At the PBEsol level, lonsdaleite Si (+1.5% shear strain between [0001] and [1-100]) (remark: doubtful: the gap is so narrow that the bands may be inverted) shows an average electron effective mass of 0.27 m₀. Experimentally, unstrained Si (Fd-3m) has an electron mass of 0.26 mₑ (a conductivity mass).

At the r2SCAN level, GeS [P63mc] shows a calculated density of 2.98 g cm⁻³, a signed distance to the hull of all other phases (positive above) of 107 meV/atom and a cohesive energy of 3.61 eV atom⁻¹. When GeS (Pnma) is measured, the cohesive energy is 715 kJ/mol (heats of formation). When GeS (amorphous) is measured, the density is 3.31 g/cm³ (freshly precipitated powder).

According to r2SCAN, Sr2MgAu7 [P-4m2] has a resistivity–mean free path product along the worst axis of 20.3 ×10⁻¹⁶ Ω m².

At the r2SCAN with HSE06 band edges level, Cu at an interstitial site (Cu_i) in vysotskite (PdS) shows a (+1/0) donor level above the valence band of 0.83 eV and a (+1/0) donor level below the conduction band of 0.02 eV.

At the HSE06 with r2SCAN's spin-orbit shift level, a MgCl2/GeSe van der Waals heterostructure shows a calculated E_g(bottom layer) of 1.82 eV and a calculated E_g(top layer) of 7.44 eV.

At the r2SCAN level, ordered Mg0.125Zn0.875O [Cm] (remark: signs depend on the cell's orientation) shows a piezoelectric charge constant (d31) of 0.0 pC/N, a piezoelectric charge constant (d32) of -0.2 pC/N, a piezoelectric charge constant (d33) of 0.2 pC/N and a piezoelectric charge constant (d35) of -12.3 pC/N.

At the HSE06 + SOC level, electrons in the conduction band of RbSrCl3 [Pnma] shows an absolute Seebeck coefficient S(T = 900 K) at doping level N = 1e+18 cm⁻³ of -525 μV/K, an absolute Seebeck coefficient S(T = 900 K) at doping level N = 1e+19 cm⁻³ of -329 μV/K and an absolute Seebeck coefficient S(T = 900 K) at doping level N = 1e+20 cm⁻³ of -150 μV/K.

At the r2SCAN+DMFT at 600 K, paramagnetic level, Ba4Ru3O12 [R-3m] (double counting: following, bands: r2scan, kelvin: 600) shows a paramagnetic DMFT band gap of 0.0 eV and an instantaneous local moment from dynamical mean-field theory of 2.46 μ_B.

According to r2SCAN+rVV10 shifted to the HSE06 gap, C11H21NO4 [P21] has an optical absorption edge at 1 μm⁻¹ (direct transitions only) of 6.71 eV, a calculated onset–gap separation (E_onset − E_gap) of 0.04 eV, an optical absorption edge at 10 μm⁻¹ (direct transitions only) of 6.86 eV, an α_dir(589 nm) of 0.00 per μm and an ideal PCE at 0.5 μm absorber thickness (direct transitions only) of 0.0 %.

At the r2SCAN level, ScTc2Be9 [P63/mmc] shows a Sc 3d PDOS at E_F (states/eV/Sc atom) of 0.20 and a Tc 4d PDOS at E_F (states/eV/Tc atom) of 0.83.

At the r2SCAN shifted to the HSE06 gap level, Sc(BH4)3 [Fm-3c] shows an optical absorption edge at 10 μm⁻¹ (direct transitions only) of 5.10 eV, an α_dir(589 nm) of 0.00 per μm and an ideal PCE at 0.5 μm absorber thickness (direct transitions only) of 0.0 %.

At the PBEsol+SOC level, Pt3Ni [P4/mmm] shows an electronic density of states near the Fermi level (within about 0.2 eV) of 1.545 states/eV per atom, a maximum atom-resolved spin moment of 0.587 μ_B and a highest atom-resolved orbital moment m_L in absolute value of 0.043 μ_B.

According to r2SCAN with HSE06 band edges, the NiBi2/AlN (000-1) interface (remark: this method failed its lab check) has an E_c − E_F at the interface of 3.38 eV and an E_F − E_v at the interface of 2.23 eV.

At the r2SCAN+rVV10 level, Sr2Ga [C2/m] shows a magnetization M of 0.00 μB/atom.

According to r2SCAN + SOC, AgGe2As3 [Cc] (remark: The undoped crystal's own electrons and holes change the coefficient by 10 μV/K or more up to 10²⁰ per cm³ at 300 K, up to 10²⁰ at 600 K and up to 10²¹ at 900 K, and the second set's often at heavier doping and lower temperature too. Those values, of which some even have their sign reversed, hang on the overlap, and on giving electrons and holes the same relaxation time. r2SCAN can close a real gap. HSE06 gives these bands no gap) has a 300 K intrinsic carrier concentration of 9e+19 cm^-3, a 600 K intrinsic carrier concentration of 1.2e+20 cm^-3 and a 900 K intrinsic carrier concentration of 1.7e+20 cm^-3.

At the r2SCAN level, interstitial Be in Ti3NiAl2C [Fd-3m] shows a ΔV on adding one Be atom of 3.0 Å^3 and a change in the cell's net magnetic moment due to a single beryllium interstitial of 0.00 μ_B.

According to r2SCAN shifted to the HSE06 gap, CsYBeF6 [P21/m] has an optical absorption edge at 1 μm⁻¹ (direct transitions only) of 9.99 eV, a calculated onset–gap separation (E_onset − E_gap) of 0.17 eV, an optical absorption edge at 10 μm⁻¹ (direct transitions only) of 10.60 eV, an α_dir(589 nm) of 0.00 per μm and an ideal PCE at 0.5 μm absorber thickness (direct transitions only) of 0.0 %.

At the r2SCAN+rVV10 level, Fd-3m LaRh2(100) on I4/mmm Sr2ZnN2(001) (remark: this method failed a lab check: work of separation) shows an interface separation energy of 2.00 J m⁻².

At the r2SCAN + SOC level, holes in PrAlH6 [R-3m] shows an absolute Seebeck coefficient S(T = 300 K) at doping level N = 1e+18 cm⁻³ of 590 μV/K, an absolute Seebeck coefficient S(T = 300 K) at doping level N = 1e+19 cm⁻³ of 392 μV/K, an absolute Seebeck coefficient S(T = 300 K) at doping level N = 1e+20 cm⁻³ of 202 μV/K and an absolute Seebeck coefficient S(T = 300 K) at doping level N = 1e+21 cm⁻³ of 69 μV/K.

According to r2SCAN, SrRh2B2 [Fddd] has a phonon cutoff energy of 92 meV.

At the r2SCAN + SOC level, electrons in the conduction band of C4H7ClN2Na2O4S [Imma] shows an absolute Seebeck coefficient S(T = 600 K) at doping level N = 1e+18 cm⁻³ of -685 μV/K, an absolute Seebeck coefficient S(T = 600 K) at doping level N = 1e+19 cm⁻³ of -487 μV/K, an absolute Seebeck coefficient S(T = 600 K) at doping level N = 1e+20 cm⁻³ of -289 μV/K and an absolute Seebeck coefficient S(T = 600 K) at doping level N = 1e+21 cm⁻³ of -95 μV/K.

According to r2SCAN+U, RaUO3 [Imma] has a hull distance of 0.0 meV/atom and a calculated density of 9.47 g cm⁻³.

According to r2SCAN, Hf4MnNiP2 [Pm] has a resistivity–mean free path product along the worst axis of 51.9 ×10⁻¹⁶ Ω m².

According to HSE06, Ta3Pd2Zn [P4mm] (on the lattice of Zr3Pd2Zn) has a calculated energy band gap of 0.00 eV.